First-principles data

At$_4$CoCs$_2$ in P2$_1$/m / r²SCAN+rVV10 / net magnetization 0.00 Bohr magnetons per atom
Cl$_6$CoKMn in P1 / r²SCAN+U+rVV10 / electron band mass 12.00 m₀
S$_2$Sc$_3$Se in P6$_3$/mmc / r2SCAN / G 55 GPa / E-modulus 141 GPa
P6/mmm TaB$_2$(10$\bar{1}$1)/Fm$\bar{3}$m CdF$_2$(110) interface / r²SCAN+rVV10 / shortest interatomic distance across the interface 2.04 Å / dipole-induced potential shift at the interface 0.181 eV
Al$_5$CaPt in P4/mmm / r2SCAN / first-neighbor distance r(Pt–Al) 2.56 Å / shortest Al–Al distance 2.75 Å / first-neighbor distance r(Ca–Al) 2.98 Å
Cu$_2$InSSe$_2$ in Cc / r2SCAN / first-neighbor distance r(Cu–S) 2.28 Å / first-neighbor distance r(Cu–Se) 2.38 Å / first-neighbor distance r(In–S) 2.52 Å
C$_{14}$H$_{18}$Br$_2$N$_2$Pd in P$\bar{1}$ / r²SCAN+rVV10 / m$_e$* along [111] 7.2 m₀ / effective mass m$_n$* for electrons 14° away from [1$\bar{1}$$\bar{1}$] 15 m₀
La$_{0.5}$Y$_{0.5}$VO$_4$ in I4$_1$/amd, disordered solid solution / r2SCAN / average volume per atom 14.2 Å3/atom
RbOH·H$_2$O in Cmc2$_1$ / r2SCAN / elastic modulus c$_{44}$ 8.7 GPa / elastic modulus c$_{55}$ 6.2 GPa / elastic modulus c$_{66}$ 22.2 GPa
La$_5$NSb$_2$Se in P4/mmm / r²SCAN+rVV10 / dip position in the reflection spectrum 690 nm / reflectance at the dip minimum 22 %
MnNi$_2$Pt in I$\bar{4}$m2 / SevenNet-0 (machine-learned potential) (remark: not the ground state) / compression modulus 128 GPa
Ga$_3$LaMg$_5$ in Cmcm / r2SCAN / average volume per atom 22.6 Å3/atom
(120)-oriented KNaSb$_2$Se$_4$ surface in P2/c / r²SCAN+rVV10 / surface energy σ 0.32 J m⁻²
AuCa$_2$CuP$_2$ in P$\bar{6}$m2 / r2SCAN / N(E$_F$) 0.097 per eV per atom
Hf$_2$P$_3$Y in Immm / r2SCAN / unscreened Drude plasma frequency ħω_p 5.52 eV / minimum Drude plasma frequency over polarization directions 4.98 eV / ħω of the lowest plasmon 18.60 eV / solar absorptance α$_s$ (opaque) 47 % / visible light transmission (VLT) through a 10 nm film 49 % / width of the hyperbolic region 0.00 eV
AgAl$_9$Sc$_2$ in P4/mmm / r2SCAN / bare plasma frequency ω$_{pl}$ 4.79 eV / rms band velocity at the Fermi level 6.87 ×10⁵ m/s / product of resistivity and mean free path 16.3 ×10⁻¹⁶ Ω m² / ω$_p$,min 3.90 eV / largest principal plasma frequency 5.18 eV / ρλ product along the best axis 14.5 ×10⁻¹⁶ Ω m²
SiC (silicon carbide) in Imm2 / r2SCAN / average volume per atom 10.9 Å3/atom; vs experiment: SiC (R3m): volume = 10.36 Å³/atom (diffraction)
RbAgF3 in I4/mcm / r2SCAN / unscreened Drude plasma frequency ħω_p 2.57 eV / minimum Drude plasma frequency over polarization directions 2.27 eV / ħω of the lowest plasmon 2.72 eV / transparency window width above the plasmon energy 7.60 eV / mean imaginary part of the interband dielectric function from 800 to 2500 nm 9.3
Pm$\bar{3}$m MgAu(111)/P6$_3$/mmc MnTe(10$\bar{1}$0) interface / r²SCAN+rVV10 / shortest interatomic distance across the interface 2.76 Å / dipole-induced potential shift at the interface -0.47 eV
Be$_2$MgS$_5$Zn$_2$ in R3m / PBEsol / Θ$_D$ (elastic) 412.5 K
Ba$_2$FeO$_6$Rh in Fm$\bar{3}$m / r²SCAN+U / elastic modulus c$_{11}$ 263 GPa / elastic modulus c$_{12}$ 112 GPa / elastic modulus c$_{44}$ 99.0 GPa
CaCoGe$_3$ in Cmmm / r2SCAN / first-neighbor distance r(Co–Ge) 2.30 Å / first-neighbor distance r(Ca–Ge) 3.08 Å
IrPS in P2$_1$3, +3.6% strain applied along the [001] axis / SevenNet-0 (machine-learned potential) (remark: without LO-TO splitting) / highest-frequency Γ mode without LO–TO splitting 359 cm⁻¹
ClErH, atomically thin sheet / MS1 / density of states within about 0.2 eV of the Fermi energy 2.186 states/eV per atom / spin polarization near E$_F$ -96.10 % / maximum spin magnetic moment on a single atom 2.675 Bohr magnetons